Q: What does r²SCAN give for m-ZrO₂?
A: The α_V/3 at 1000 K is 7.7 10⁻⁶/K and the α_V/3 at 1300 K is 7.8 10⁻⁶/K.

Task: estimate the r2SCAN+rVV10 result for orthorhombic V₂O₅ (space group Pmmn, orthorhombic).
Answer: α_V/3 at 100 K 8.9 10⁻⁶/K, α_V/3 at 200 K 11.8 10⁻⁶/K, α_V/3 at 300 K 12.8 10⁻⁶/K and α_V/3 at 400 K 13.2 10⁻⁶/K
In the lab, it shows a linear thermal expansion coefficient of 17.2 10⁻⁶/K (303 to 902 K, X-ray powder diffraction).

Task: estimate the r²SCAN result for scheelite-type GdVO₄.
Answer: α_V/3 at 1000 K 8.2 10⁻⁶/K and α_V/3 at 1300 K 8.3 10⁻⁶/K

Q: What does r²SCAN give for IrAl₃ (space group P6₃/mmc, hexagonal)?
A: The α_V/3 at 100 K is 4.5 10⁻⁶/K, the α_V/3 at 200 K is 7.4 10⁻⁶/K, the α_V/3 at 300 K is 8.5 10⁻⁶/K, the α_V/3 at 400 K is 9.0 10⁻⁶/K, the α_V/3 at 500 K is 9.2 10⁻⁶/K and the α_V/3 at 700 K is 9.4 10⁻⁶/K.

Task: estimate the r²SCAN result for Sc4C3 (space group I-43d).
Answer: α_V/3 at 100 K 4.2 10⁻⁶/K, α_V/3 at 200 K 7.5 10⁻⁶/K, α_V/3 at 300 K 8.9 10⁻⁶/K, α_V/3 at 400 K 9.5 10⁻⁶/K, α_V/3 at 500 K 9.9 10⁻⁶/K and α_V/3 at 700 K 10.2 10⁻⁶/K

Task: estimate the r²SCAN result for Zr3O (space group R-3c).
Answer: α_V/3 at 100 K 3.5 10⁻⁶/K, α_V/3 at 200 K 5.9 10⁻⁶/K, α_V/3 at 300 K 6.8 10⁻⁶/K, α_V/3 at 400 K 7.2 10⁻⁶/K, α_V/3 at 500 K 7.5 10⁻⁶/K and α_V/3 at 700 K 7.7 10⁻⁶/K

Q: What does r2SCAN+U give for Co₃V₂O₈ (space group Cmc2₁, orthorhombic)?
A: The α_V/3 at 100 K is 3.1 10⁻⁶/K, the α_V/3 at 200 K is 6.3 10⁻⁶/K, the α_V/3 at 300 K is 7.7 10⁻⁶/K, the α_V/3 at 400 K is 8.4 10⁻⁶/K, the α_V/3 at 500 K is 8.8 10⁻⁶/K and the α_V/3 at 700 K is 9.2 10⁻⁶/K.
In experiments on Co3V2O8 (Cmce), the linear thermal expansion coefficient is 7.5 10⁻⁶/K (295 K).

Q: What does r²SCAN give for beta-Mg₂Si?
A: The α_V/3 at 100 K is 6.6 10⁻⁶/K, the α_V/3 at 200 K is 12.0 10⁻⁶/K, the α_V/3 at 300 K is 13.8 10⁻⁶/K, the α_V/3 at 400 K is 14.4 10⁻⁶/K, the α_V/3 at 500 K is 14.8 10⁻⁶/K and the α_V/3 at 700 K is 15.1 10⁻⁶/K.
As measured, Mg2Si (Fm-3m) has a linear thermal expansion coefficient of 15.5 10⁻⁶/K.

Q: What does r²SCAN give for YNiSi₃ (space group Cmmm, orthorhombic)?
A: The α_V/3 at 1000 K is 10.5 10⁻⁶/K and the α_V/3 at 1300 K is 10.6 10⁻⁶/K.

Q: What does r²SCAN give for columbite-type CaNb₂O₆?
A: The α_V/3 at 1000 K is 10.2 10⁻⁶/K.

Task: estimate the r²SCAN result for tetragonal YC2 (space group I4/mmm).
Answer: α_V/3 at 1000 K 11.9 10⁻⁶/K